Computed values

Formula	Symmetry	Functional	Remark	Bulk-to-shear modulus ratio	Compressional wave velocity [km s⁻¹]	Transverse wave speed c_T [km s⁻¹]	Average sound velocity [km s⁻¹]	θ_Debye [K]	Theoretical minimum κ_L [W/m-K]	measured
Sn₄BiSb	Pmmm, #47	r2SCAN+rVV10	metallic, and in good metals electrons carry most of the heat	2.51	3.30	1.68	1.89	184	0.40	-
MgCN₂	P6₃/mmc, #194	DFT (r2SCAN)	-	3.49	7.72	3.52	3.96	533	1.7	-
SrAgScF₆	P3̄1c, #163	DFT (r2SCAN)	-	3.31	4.46	2.07	2.33	273	0.74	-
SrMgPdCu	R3m, #160	DFT (r2SCAN)	metallic, and in good metals electrons carry most of the heat	1.98	3.91	2.15	2.39	250	0.56	-
β-ErH₂	Fm3̄m, #225	DFT (r2SCAN)	metallic, and in good metals electrons carry most of the heat	1.48	4.57	2.73	3.02	403	1.1	Debye temperature 381 K
huntite-type SmFe₃(BO₃)₄	-	r2SCAN+U	-	3.15	7.52	3.55	4.00	550	1.7	-
ordered Ta₁.₅Nb₀.₅GaC	P3m1, #156	DFT (r2SCAN)	metallic, and in good metals electrons carry most of the heat	1.71	5.59	3.20	3.56	437	1.1	-
UPt₃	P6₃/mmc, #194	DFT (r2SCAN)	metallic, and in good metals electrons carry most of the heat	4.83	3.69	1.49	1.68	192	0.54	Debye temperature 217 K (single crystal, from elastic constants, from ultrasonic sound velocities)